ScAl3(111)/LiGa(111) by r2SCAN+rVV10 => W_sep 1.17 J m-2, minimum interfacial distance 2.49 Å, work function difference (ScAl3 minus LiGa) 1.25 eV
interface of AlGaN (Al fraction 0.25) with AlGaN (Al fraction 0.125), coherently strained to (0001)-oriented GaN by HSE06 + SOC => conduction band offset (Al0.125Ga0.875N relative to Al0.25Ga0.75N) -0.140 eV, theoretical bandgap of Al0.25Ga0.75N 3.683 eV, theoretical bandgap of Al0.125Ga0.875N 3.466 eV
Sr3AgAl3Ge2 (space group No. 189) by DFT (r2SCAN) => Drude plasma energy ħΩ_p 2.72 eV, rms Fermi velocity ⟨v_F²⟩^(1/2) 5.80 ×10⁵ m/s, interconnect figure of merit ρλ 39.9 ×10⁻¹⁶ Ω m², minimum unscreened plasma frequency 2.60 eV, highest plasma frequency ωp in any direction 2.96 eV, ρ × λ (best axis) 31.1 ×10⁻¹⁶ Ω m²
CaRh4Bi12 (space group No. 204) by r2SCAN+rVV10 (remark: metallic, and in good metals electrons carry most of the heat) => bulk modulus divided by modulus of rigidity 2.30, vl 3.46 km s⁻¹, shear-wave speed cs 1.82 km s⁻¹, Debye sound velocity vD 2.03 km s⁻¹, TD 202 K, minimal lattice thermal conductivity (k_min) 0.44 W/m-K
BaPdCuSn2 (space group No. 129) by DFT (r2SCAN) => ε2^inter(0.5 eV) 47, ε2^inter(0.75 eV) 37, ε2^inter(1 eV) 30, ε2^inter(1.25 eV) 21, ε2^inter(1.5 eV) 18, ε2^inter(2 eV) 11
CaMg2Ga2N4 (010) (space group No. 8), outermost layer CaMg2Ga2N4, subsurface CaMg2Ga2N4, from the bulk band edges by DFT (r2SCAN) => valence band maximum below the vacuum level 4.78 eV
InGaNAs (space group P3m1) by MACE-MPA-0 (machine-learned potential) => G_Hill 31.83 GPa, E_VRH 84.30 GPa, single-crystal elastic constant C11 121.0 GPa, single-crystal elastic constant C12 56.72 GPa, single-crystal elastic constant C13 56.69 GPa, single-crystal elastic constant C33 138.1 GPa
Sr3O(CO4) (space group No. 140), holes by r2SCAN + SOC => thermoelectric power at 600 K and a carrier density of 1e+18 cm⁻³ 733 μV K⁻¹, thermoelectric power at 600 K and a carrier density of 1e+19 cm⁻³ 535 μV K⁻¹, thermoelectric power at 600 K and a carrier density of 1e+20 cm⁻³ 343 μV K⁻¹, thermoelectric power at 600 K and a carrier density of 1e+21 cm⁻³ 182 μV K⁻¹
D03-ordered Fe3Al by PET-OMat-S (machine-learned potential) => formation energy from the elements -0.19 eV per atom [lab value: formation enthalpy = -78 kJ/mol (assessed experimental data)]
stannite-type Cu2MnGeTe4 by DFT (r2SCAN) => bulk elastic modulus 51 GPa
Mg2ZnBi2 (space group Ibam) by r2SCAN+rVV10 => σ_abs/V for a small spherical nanoparticle in water at λ = 400–700 nm 6.3 μm²/μm³, σ_abs/V for a small spherical nanoparticle in water at λ = 700–1350 nm 2.3 μm²/μm³
Hf2RuPt5 (space group No. 55) by DFT (r2SCAN) => ε2^inter(3 eV) 30, ε2^inter(5 eV) 12